Formula	Space group	System	Functional	Remark	Result	measured
Ga₄SbN₃	P6₃mc	-	PBEsol	-	c44 55.22 GPa; Voigt-Reuss-Hill Poisson ratio ν_VRH 0.313; polycrystalline longitudinal elastic wave velocity vl 5.330 km/s; aggregate shear-wave velocity VS 2.780 km/s; Debye temperature from elastic constants 376.7 K	-
BiPd₂F₁₁	I4/mcm	-	r2SCAN	-	average Bader charge of Bi 2.41 e; average Bader charge of Pd 1.93 e; average Bader charge of F -0.57 e	-
Ag₂CdSiSe₂S₂	C2	-	r2SCAN	-	average frequency weighted by the Ag partial VDOS 69 1/cm; average frequency weighted by the Cd partial VDOS 91 1/cm; average frequency weighted by the Si partial VDOS 364 1/cm; average frequency weighted by the Se partial VDOS 149 1/cm; average frequency weighted by the S partial VDOS 258 1/cm	-
Tb₂Co₃Si₅	C2/c	-	r2SCAN	-	average QTAIM atomic volume of Tb 15.3 Å³; average QTAIM atomic volume of Co 13.9 Å³; average QTAIM atomic volume of Si 14.9 Å³	-
MgNi₂O₄	I4₁/amd	evaluated at temperature T = 300 K	r2SCAN+U	-	cubic anharmonicity of the forces at classical thermal amplitudes as a percentage of the harmonic term 15; four-phonon share of heat-carrying phonon scattering in per cent 2; coherences' conductivity κC as a percentage of total lattice thermal conductivity 2	-
Ruddlesden-Popper Ba2ZrO4	I4/mmm	-	LAK	-	median optical transition energy 8.755 eV	-
HfTiNbC₃	I4mm	-	MS-PBEl	-	theoretical energy gap 0.00 eV	-
Ta₃CSb	Cmcm	-	r2SCAN	-	imaginary part of the dielectric constant due to interband transitions at 3 eV 16; imaginary part of the dielectric constant due to interband transitions at 5 eV 12	-
Ga₂S₃	Cm	-	r2SCAN+rVV10	-	modulus of rigidity (G) 18.6 GPa; modulus of elasticity 46.1 GPa; Poisson's ratio ν 0.24; calculated density 3.34 g/cc; bulk modulus of elasticity 25.9 GPa; universal elastic anisotropy index 2.0	Ga2S3 (Cc): bulk modulus 47 GPa (powder, high-pressure X-ray diffraction); Ga2S3 (α, monoclinic, Cc): density 3.74 g/cm³
TiTe₂S	P2₁/m	-	r2SCAN+D3(BJ)-ATM	-	mean atomic volume 24.1 Å³ per atom	-
Y₃Ir₂Al₉	Immm	-	r2SCAN	-	plasma frequency ωp 2.81 eV; rms Fermi velocity ⟨v_F²⟩^(1/2) 4.88 ×10⁵ m/s; resistivity–mean free path product (ρλ) 33.2 ×10⁻¹⁶ Ω m²; plasma frequency along the direction where it is lowest 2.60 eV; maximum plasma frequency 3.18 eV; ρ0λ along the best axis 29.9 ×10⁻¹⁶ Ω m²	-
Zn₂SnSe₄	I4̄	-	r2SCAN+rVV10	-	average frequency weighted by the Zn partial VDOS 144 1/cm; average frequency weighted by the Sn partial VDOS 146 1/cm; average frequency weighted by the Se partial VDOS 150 1/cm	-
TbPaMoO₆	P4₂nm	-	r2SCAN	4f levels left out	theoretical minimum direct band gap 0.55 eV; theoretical band-gap energy (incl. SOC) 0.45 eV	-
CoPt₂Cu	Pmmm	-	SevenNet-0 (machine-learned potential)	-	mean atomic volume 13.9 Å³ per atom	-
CaPd2	P63/mmc	-	r2SCAN	-	electronic DOS at the Fermi energy 0.31 per eV per atom	-
YHfF₇	P2₁	positive charge carriers (holes)	HSE06 + spin-orbit coupling	The holes are so heavy that they may hop rather than move in bands, which the calculation assumes	Seebeck coefficient at 600 K and a carrier concentration of 1e+18 cm⁻³ 801 μV/K; Seebeck coefficient at 600 K and a carrier concentration of 1e+19 cm⁻³ 602 μV/K; Seebeck coefficient at 600 K and a carrier concentration of 1e+20 cm⁻³ 404 μV/K; Seebeck coefficient at 600 K and a carrier concentration of 1e+21 cm⁻³ 204 μV/K	-